DFT results

OsSe2 (osmium diselenide) (space group Pa-3) / SCAN / lattice constant a 5.937 Å [experiment: a = 5.945 Å (pyrite type)]
ScPd14Zn (space group P4/mmm) / r2SCAN meta-GGA / lattice constant a 5.532 Å / lattice constant c 7.846 Å
monoclinic zinc diarsenide / DFT-LDA / lattice constant a 9.123 Å / lattice constant b 7.575 Å / lattice constant c 7.898 Å / cell angle β 102.52 degrees [experiment: a = 9.287, b = 7.691, c = 8.01 Å (X-ray diffraction, on the paper's own axes)]
PbHfO3 (space group Pbam) / vdW-DF2 / lattice constant a 5.993 Å / lattice constant b 11.979 Å / lattice constant c 8.392 Å [experiment: a = 5.856, b = 11.729, c = 8.212 Å (100 K, diffraction, on the paper's own axes)]
Cu2Sb-type manganese aluminum germanide (space group P4/nmm) / DFT (PBEsol) / lattice constant a 3.849 Å / lattice constant c 5.825 Å / density 5.949 g/cm³ / mean distance to the nearest neighbour 2.506 Å [experiment: a = 3.914, c = 5.933 Å (Cu2Sb type), density = 5.65 g/cm³ (tetragonal)]
Rb2Cd2SbBi (space group P4mm) / r2SCAN meta-GGA / lattice constant a 4.959 Å / lattice constant c 8.647 Å / density 5.673 g/cm³ / mean distance to the nearest neighbour 3.245 Å / mean distance from Rb to its 9 nearest neighbours 3.801 Å
rock-salt cadmium selenide, antimony dopant on a cadmium site, site fraction 1/16 / r2SCAN meta-GGA / lattice constant a 5.713 Å / mean distance from the doped site to its 6 nearest neighbours 2.851 Å / change in volume per atom 0.921 %
Pb3Cd2Te5 (space group R-3m) / r2SCAN meta-GGA / lattice constant a 4.486 Å / lattice constant c 55.14 Å / density 7.697 g/cm³ / mean distance to the nearest neighbour 3.157 Å
Fr2WOCl5 (space group I4mm), fluorine dopant on an oxygen site, site fraction 1/4 / r2SCAN meta-GGA / lattice constant a 7.330 Å / lattice constant c 10.59 Å / mean distance from the doped site to its nearest neighbour 1.877 Å / change in volume per atom 0.580 %
orthorhombic cadmium orthostannate, germanium dopant on a tin site, site fraction 1/4 / r2SCAN meta-GGA / lattice constant a 5.565 Å / lattice constant b 9.866 Å / lattice constant c 3.158 Å / mean distance from the doped site to its 6 nearest neighbours 1.949 Å / change in volume per atom -2.356 %
Pb3(B3O7)(NO3) (space group Pnma) / HSE06 hybrid DFT / lattice constant a 10.510 Å / lattice constant b 8.049 Å / lattice constant c 11.258 Å [experiment: a = 10.348, b = 7.891, c = 11.212 Å (293 K, diffraction, on the paper's own axes)]
LaIr2O6 (space group P-31m) / r2SCAN meta-GGA / lattice constant a 5.264 Å / lattice constant c 5.112 Å
RuCuO4 (space group Pnc2), iron dopant on a ruthenium site, site fraction 1/4 / r2SCAN meta-GGA / lattice constant a 4.878 Å / lattice constant b 4.356 Å / lattice constant c 5.513 Å / mean distance from the doped site to its 6 nearest neighbours 1.872 Å / change in volume per atom -2.957 %
ZnInPTe (space group R3m) / HSE06 hybrid DFT / lattice constant a 7.354 Å / lattice constant b 4.246 Å / lattice constant c 7.399 Å / density 5.162 g/cm³ / mean distance to the nearest neighbour 2.484 Å / mean distance from P to its 4 nearest neighbours 2.514 Å
Tl2Cu2ZrSe4 (space group C2/m), ε_biax = -0.5% in the (001) plane / HSE06 hybrid DFT / lattice constant a 14.37 Å / lattice constant b 3.920 Å / lattice constant c 7.991 Å / density 7.346 g/cm³ / mean distance to the nearest neighbour 2.643 Å / shortest distance from Se to its first shell of neighbours 2.435 Å
In3PAs2 (space group Pm) / r2SCAN meta-GGA / lattice constant a 7.401 Å / lattice constant b 4.271 Å / lattice constant c 10.46 Å
TaRuAu (space group I4mm), nickel dopant on a gold site, site fraction 1/9 / r2SCAN meta-GGA / lattice constant a 3.302 Å / lattice constant c 8.854 Å / mean distance from the doped site to its 10 nearest neighbours 2.725 Å / change in volume per atom -1.479 %
ordered In0.75Al0.25As0.5Sb0.5 (space group Cmm2), uniaxial strain ε = -1% along [010] / HSE06 hybrid DFT / lattice constant a 8.777 Å / lattice constant b 8.733 Å / lattice constant c 6.258 Å / density 5.295 g/cm³ / mean distance to the nearest neighbour 2.610 Å / shortest distance from As to its first shell of neighbours 2.518 Å
V2Al (space group Cmcm), at 6 GPa / r2SCAN meta-GGA / lattice constant a 4.208 Å / lattice constant b 9.262 Å / lattice constant c 4.118 Å / density 5.333 g/cm³ / mean distance to the nearest neighbour 2.530 Å / shortest distance from V to its first shell of neighbours 2.512 Å
CsKMgPb (space group Pm) / r2SCAN meta-GGA / lattice constant a 7.397 Å / lattice constant b 6.793 Å / lattice constant c 7.399 Å
MgCdSTe (space group Pmm2), -4.5% biaxial strain in the (001) plane / r2SCAN meta-GGA / lattice constant a 4.153 Å / lattice constant b 4.178 Å / lattice constant c 6.439 Å / density 4.405 g/cm³ / mean distance to the nearest neighbour 2.559 Å / shortest distance from Te to its first shell of neighbours 2.739 Å
BiTeCl (bismuth telluride chloride) (space group P6_3mc) / r2SCAN+D3 / lattice constant a 4.262 Å / lattice constant c 12.642 Å [experiment: a = 4.245, c = 12.399 Å (hexagonal layered low-pressure phase, single crystal, single-crystal XRD)]
Co4HfNbSi4 (space group Cmmm), uniaxial strain ε = +1.6% along [100] / r2SCAN meta-GGA / lattice constant a 5.244 Å / lattice constant b 9.569 Å / lattice constant c 5.153 Å / density 7.955 g/cm³ / mean distance to the nearest neighbour 2.335 Å / shortest distance from Si to its first shell of neighbours 2.211 Å
Cs2AuCl (space group R-3m) / HSE06 hybrid DFT / lattice constant a 5.094 Å / lattice constant c 25.32 Å / density 4.361 g/cm³ / mean distance to the nearest neighbour 3.583 Å